Simulation summary

With HISS, we obtain for Cs2KRbS2 (No. 115) an average volume per atom of 40.8 Å^3/atom.
Calculations on SnHg2Mg3Se6 (No. 5) with GGA-PBEsol yield an average volume per atom of 22.3 Å^3/atom.
Calculations on Fe3Si (I4/mmm) with r²SCAN yield an average volume per atom of 11.6 Å^3/atom. Experimentally, Fe3Si (Fm-3m) has a volume of 11.24 Å³/atom (diffraction).
With r2SCAN+rVV10, we obtain for SnGeTe3 (No. 162) (-3% (0001) biaxial strain) an average volume per atom of 30.9 Å^3/atom.
With HSE06, we obtain for PbFCl-type neodymium oxide chloride an average volume per atom of 18.6 Å^3/atom. Experiment gives NdOCl (P4/nmm) a volume of 18.25 Å³/atom (diffraction).
With r2SCAN+SOC, we obtain for Zr4TiZn (No. 123) an average volume per atom of 20.7 Å^3/atom.
With r²SCAN, we obtain for CoGa6O (P21) an average volume per atom of 16.3 Å^3/atom.
Calculations on Ga2Al3P2As3 (No. 160) with LDA yield an average volume per atom of 21.5 Å^3/atom.
With GGA-PBEsol, we obtain for LuFe2Si2 (I4/mmm) an average volume per atom of 14.0 Å^3/atom.
With GGA-PBEsol, we obtain for Ti2WNi (No. 123) an average volume per atom of 14.4 Å^3/atom.
Calculations on La4SnPTe2 (No. 10) with r2SCAN+rVV10 yield an average volume per atom of 32.8 Å^3/atom.
With vdW-DF-cx, we obtain for Fe3Al2Si4 (No. 63) an average volume per atom of 12.3 Å^3/atom. Experiment gives it a volume of 12.81 Å³/atom (293 K, diffraction).
Calculations on K2LiSb (No. 160) with LDA yield an average volume per atom of 30.2 Å^3/atom.
With PET-MAD-S 1.6 (machine-learned potential), we obtain for Hf2MoN3 (No. 71) an average volume per atom of 11.1 Å^3/atom.
With LDA, we obtain for Ga3BNSb3 (No. 8) an average volume per atom of 21.0 Å^3/atom.
With r²SCAN, we obtain for Ca2LaPt2 (P21/m) an average volume per atom of 27.9 Å^3/atom.
Calculations on BaNi2In2 (C2/m) with r²SCAN yield an average volume per atom of 22.8 Å^3/atom.
With r2SCAN+rVV10, we obtain for LiPaBr4 (No. 12) an average volume per atom of 29.6 Å^3/atom.
Calculations on La2TiRh3Ge4 (No. 115) with r²SCAN yield an average volume per atom of 19.2 Å^3/atom.
Calculations on Hf4PtCu (No. 123) with GGA-PBEsol yield an average volume per atom of 18.5 Å^3/atom.
With optB88-vdW, we obtain for Cu3Au-type MnNi3 (+0.8% (001) biaxial strain) an average volume per atom of 11.3 Å^3/atom. As measured, unstrained MnNi3 (Pm-3m) has a volume of 11.60 Å³/atom (diffraction).
With r²SCAN, we obtain for CeTeH (No. 194) an average volume per atom of 22.1 Å^3/atom.
Calculations on TlSbSi2Se6 (No. 15) with r2SCAN+rVV10 yield an average volume per atom of 30.9 Å^3/atom.
With r2SCAN+rVV10, we obtain for rhenium ditelluride (No. 194) an average volume per atom of 26.3 Å^3/atom.